Simulation summary

tetragonal Tb4Fe2Ni2C4H (space group P4_2/mmc, No. 131) by r²SCAN -> formation energy -0.38 eV/atom
LaMg2GaN (space group Cmcm) by r²SCAN -> states at the Fermi level 0.19 per eV per atom
orthorhombic Co2MnNiB2 (cobalt manganese nickel boride) (space group Fmm2, No. 42) by GGA-PBEsol -> volume 8.6 Å³/atom
tetragonal InSb2Te (space group P4/mmm, No. 123) by r2SCAN+rVV10 -> absorption of a small sphere in water (400 to 700 nm) 13 μm²/μm³, absorption of a small sphere in water (700 to 1350 nm) 3.5 μm²/μm³
D019 trititanium aluminide, +2.4% biaxial strain in the (10-10) plane by GGA-PBEsol -> volume 16.6 Å³/atom; vs experiment: unstrained Ti3Al (P63/mmc): volume = 16.72 Å³/atom (300 K, diffraction)
Mg2Cd2Te3S (space group Pm) by r²SCAN -> mean electronic relative permittivity 5.314, long-wavelength refractive index (mean over directions) 2.305
triclinic NaTl2TiI6 (sodium thallium titanium iodide) (space group P1, No. 1) by r2SCAN+U+rVV10 -> site moments (Ti) 0.96 μB
rhombohedral ordered Mg0.5Zn0.5O (space group R3m, No. 160) by MGGAC -> computed band gap 2.36 eV; vs experiment: Mg0.5Zn0.5O (alloy): band gap = 4.5 eV (film, metastable solid solution)
orthorhombic Li2TaO3 (lithium tantalum oxide) (space group Fddd, No. 70) by r²SCAN (remark: without LO-TO splitting) -> highest zone-center phonon frequency 702 cm-1
trigonal intermetallic Ba2Pd4InSn (space group P-3m1, No. 164) by r²SCAN -> permittivity at 633 nm (ε1) -1.7, permittivity at 633 nm (ε2) 6.8
monoclinic SrYAuSe3 (strontium yttrium gold selenide) (space group P2_1/m, No. 11) by r2SCAN+rVV10 -> elastic constant (C44) 25.1 GPa, elastic constant (C55) 20.4 GPa, elastic constant (C66) 43.5 GPa, elastic constant (C15) -5.5 GPa, elastic constant (C25) 2.4 GPa, elastic constant (C35) 2.6 GPa
monoclinic Sc3ZrO (scandium zirconium oxide) (space group Cm, No. 8), (100) surface plane, O termination above Zr and, on the other side, Sc3Zr termination above O and Sc by r²SCAN -> mean surface energy 1.46 J/m², mean tensile surface stress averaged over directions 0.1 N/m
rhombohedral B2Be19C9 (space group R3m, No. 160) by r2SCANh -> net magnetic moment 0.00 μB/atom
alpha-beryllium oxide, B–F complex (B_Be–F_O) by r²SCAN (remark: B_Be–F_O can rearrange into a lower defect) -> binding energy (positive if they attract) (B_Be(+1) + F_O(+1) → B_Be–F_O(+2)) -0.96 eV, binding energy (positive if they attract) (B_Be(0) + F_O(+1) → B_Be–F_O(+1)) 1.22 eV, binding energy (positive if they attract) (B_Be(-1) + F_O(+1) → B_Be–F_O(0)) 1.79 eV, binding energy (positive if they attract) (B_Be(-1) + F_O(0) → B_Be–F_O(-1)) 2.45 eV, binding energy (positive if they attract) (B_Be(-1) + F_O(-1) → B_Be–F_O(-2)) 2.16 eV
Sr2Ni3PtGe4 (space group P-4m2) by r²SCAN -> permittivity at 633 nm (ε1) -6.8, permittivity at 633 nm (ε2) 11
yuanjiangite (AuSn), +2% uniaxial strain along [1-100] by HSE -> computed band gap 0.00 eV; vs experiment: unstrained AuSn (B8_1, P63/mmc): band gap = 0 eV (a metal, no gap)
cubic Ti6Ga2C (titanium gallium carbide) (space group Fm-3m, No. 225), (111) surface plane, 4.7 Å film by r²SCAN -> density of states within about 0.2 eV of the Fermi level 0.682 states/eV per atom, spin polarisation near the Fermi level 28.78 %, largest spin moment on one atom 0.889 μB
tetragonal intermetallic MgIr4Al3 (space group P4/mmm, No. 123) by r²SCAN -> mean Bader charge (Mg) 1.63 e, mean Bader charge (Ir) -2.10 e, mean Bader charge (Al) 2.25 e
tetragonal intermetallic Th2Ag (space group I4/mcm, No. 140), (112) surface plane by r2SCAN+rVV10 -> surface energy 1.43 J/m2
beta-silver metavanadate (space group Cm, No. 8), (010) surface plane, AgVO3 termination above AgVO3 by r²SCAN -> computed gap at face 1.64 eV
orthorhombic AuB4Ba2Ir2Rh (space group C222, No. 21) by vdW-DF3-opt2 -> volume 17.5 Å³/atom
cubic Cs8SnSb4 (cesium tin antimonide) (space group Fd-3m, No. 227), temperature: 300 by r²SCAN -> lattice thermal conductivity in its best direction at 300 K by the Boltzmann equation in r2SCAN 0.36 W/(m K), mean lattice thermal conductivity with one isotope of each element at 300 K by the Boltzmann equation in r2SCAN 0.36 W/(m K), share of the heat-carrying phonons' scattering that is by four-phonon collisions at 300 K by the Boltzmann equation in r2SCAN 7.0 %, free path beyond which half of the heat is carried at 300 K by the Boltzmann equation in r2SCAN 27.0 nm, lattice thermal conductivity along a at 300 K by the Boltzmann equation in r2SCAN 0.36 W/(m K), lattice thermal conductivity along b at 300 K by the Boltzmann equation in r2SCAN 0.36 W/(m K)
tetragonal RaCe2MnS5 (radium cerium manganese sulfide) (space group I4/mcm, No. 140) by r²SCAN -> mean Bader charge (Ra) 1.55 e, mean Bader charge (Ce) 1.87 e, mean Bader charge (Mn) 1.17 e, mean Bader charge (S) -1.29 e
Y3RhSi3 (space group C2/m), (010) surface, ending in Y3RhSi3 over Y3RhSi3 by r²SCAN -> outer atoms move out from slab middle (Rh) -0.25 Å, outer atoms move out from slab middle (Y) -0.02 Å, outer atoms move out from slab middle (Si) -0.02 Å
boron nitride, migration of the In interstitial, zinc-blende, q = +3 by CCSD(T) embedded in RPA+ (remark: In r2SCAN a form with the displaced host atom further from the guest, or the host further rearranged, lies up to 0.3 eV below the lowest compact form; this method missed its lab check) -> migration barrier (in all three dimensions) 4.97 eV
Sr2PdPt4Si3 (space group P-4m2) by r²SCAN -> field gradient Vzz (Sr) 2.56 ×10²¹ V/m², field gradient's asymmetry (Sr) 0.08, quadrupole coupling size (Sr) 18.9 MHz, highest NQR line (Sr) 3.15 MHz, field gradient's asymmetry (Pd) 0.00
orthorhombic potassium trifluoroargentate(II) (space group Pnma, No. 62) by r²SCAN -> energy above hull 0.0 meV/atom, density 4.23 g/cm³
half-Heusler AuScSn (space group F-43m, No. 216), at 2 GPa by r²SCAN -> computed smallest direct gap 1.527 eV
triclinic BaLaNbO6Zn (space group P1, No. 1) by r²SCAN -> elastic constant (C45) -3.6 GPa, elastic constant (C46) -1.5 GPa, elastic constant (C56) -16.5 GPa
triclinic InP2RbSe6 (space group P-1, No. 2) by r2SCAN+rVV10 -> field gradient Vzz (Rb) 3.23 ×10²¹ V/m², field gradient's asymmetry (Rb) 0.65, quadrupole coupling size (Rb) 10.4 MHz, highest NQR line (Rb) 5.57 MHz, field gradient Vzz (In) 2.37 ×10²¹ V/m², field gradient's asymmetry (In) 0.71
8H-ZnS (space group P63mc), S on Zn's site, site 2b at 1/3 2/3 0.75 by HSE -> transition level above valence band (-1/-2) 2.14 eV, transition level below conduction band (-1/-2) 1.24 eV
KDy(CO3)2 (space group C2/c) by HSE (remark: 4f levels left out) -> computed band gap 6.24 eV